Cu1 Pd2 Te6 [#162]
functional: r2SCAN+rVV10
bulk elastic modulus: 67 GPa

As2 Ga1 In1 O8 [#71]
functional: DFT-PBEsol
bulk elastic modulus: 188 GPa

Zr4Ta4SiGe3 [Pm], on the lattice of Zr4Mo4SiGe3
functional: PET-OMAD-S (machine-learned potential)
bulk elastic modulus: 189 GPa

Al1 Nb1 Pd5 [#123]
functional: DFT-r2SCAN
bulk elastic modulus: 178 GPa

SrPdAl3 [I4mm]
functional: DFT-r2SCAN
bulk elastic modulus: 74 GPa

Gd3AuO6 [P-1]
functional: DFT-r2SCAN
bulk elastic modulus: 145 GPa

As2 Fe1 Ti6 [#189]
functional: DFT-r2SCAN
bulk elastic modulus: 141 GPa

Cu1 O1 S1 Y1 [#59]
functional: DFT-r2SCAN
bulk elastic modulus: 104 GPa

Pd5 Sn7 [#107]
functional: DFT-r2SCAN
bulk elastic modulus: 98 GPa

zinc-blende AlAs [F-43m]
functional: optB88-vdW
bulk elastic modulus: 68 GPa
observed: bulk modulus = 74 GPa (X-ray diffraction in a diamond anvil cell)

Fe9 Nb1 Ta2 [#166]
functional: DFT-r2SCAN
bulk elastic modulus: 181 GPa

B3 Be3 F4 Na1 O9 Sr3 [#160]
functional: DFT-r2SCAN
bulk elastic modulus: 83 GPa

LaPO4 [P21/c]
functional: RPBE
bulk elastic modulus: 86 GPa
observed: bulk modulus = 117 GPa (polycrystal)

NiTiO3 [P1]
functional: r2SCAN+U
bulk elastic modulus: 201 GPa

Ga8 Ru1 Y2 [#123]
functional: DFT-r2SCAN
bulk elastic modulus: 86 GPa

Rh4Ga3Ge [P4/mmm]
functional: DFT-r2SCAN
bulk elastic modulus: 203 GPa

Ag3 F12 Zn4 [#204]
functional: r2SCAN+rVV10
bulk elastic modulus: 105 GPa

Hf2SnC MAX phase
functional: PET-MAD, Reuss's bound at 300 K, on a structure that the potential relaxed and DFT didn't
bulk elastic modulus: 117 GPa
observed: bulk modulus = 169 GPa (MAX phase)

AgAu6Ge [P4/mmm]
functional: DFT-r2SCAN
bulk elastic modulus: 131 GPa

In36 Se18 Tc1 Te17 [#156]
functional: r2SCAN+rVV10
bulk elastic modulus: 28 GPa

Au1 Pt1 Zr2 [#11]
functional: DFT-r2SCAN
bulk elastic modulus: 160 GPa

Au1 Bi1 Pd3 [#11]
functional: DFT-r2SCAN
bulk elastic modulus: 139 GPa

Cd1 Pb5 Se6 [#12]
functional: DFT-PBEsol
bulk elastic modulus: 55 GPa

Ca3Ru4Ge4 [I-43m]
functional: DFT-r2SCAN
bulk elastic modulus: 117 GPa